Calculated properties

With r2SCAN meta-GGA, we obtain for AlBAs2 (P-4m2) (-1% (001) biaxial strain) a calculated band gap of 0.87 eV.
Calculations on Cs2LiAlCl6 (P-3m1) (start: r²SCAN) with GW (G0W0@r2SCAN) yield a calculated band gap of 8.10 eV.
In the lab, ZnO (P63mc) shows a band gap of 3.37 eV (powder, 10 K, photoluminescence). Calculations on rock-salt ZnO (Fm-3m) with GW (G0W0@PBEsol) yield a calculated band gap of 2.34 eV.
With r2SCAN meta-GGA, we obtain for Ti2AuH2 (I4/mmm) a calculated band gap of 0.00 eV.
Calculations on NdNbO4 (P21/c) with HSE06 hybrid DFT (remark: 4f levels left out) yield a calculated band gap of 4.79 eV.
Calculations on CaCN2 (R-3m) (8 GPa) with GGA-PBE yield a calculated band gap of 3.75 eV.
With HSE06 hybrid DFT, we obtain for Li2SrGeO4 (Pmn21) a calculated band gap of 5.84 eV.
With GGA-PBEsol, we obtain for ReB6 (P-6m2) a calculated band gap of 0.00 eV.
In the lab, ZnTe (P63mc) shows a band gap of 2.3 eV (nanostructure, micro-photoluminescence of single nanowires at room temperature). Calculations on wurtzite ZnTe (P63mc) (+0.8% uniaxial strain along [0001]) with GGA-PBEsol yield a calculated band gap of 1.26 eV.
Experimentally, NaBr (Fm-3m) has a band gap of 7.1 eV. Calculations on NaCl-type NaBr with GW (G0W0@PBE) yield a calculated band gap of 6.76 eV.
Calculations on K3TeO3F3 (R3) with r2SCAN+rVV10 yield a calculated band gap of 3.58 eV.
Calculations on cubic perovskite CsHgF3 (Pm-3m) (+2.4% biaxial strain in the (001) plane, other dimensions held) with r2SCAN meta-GGA yield a calculated band gap of 1.02 eV.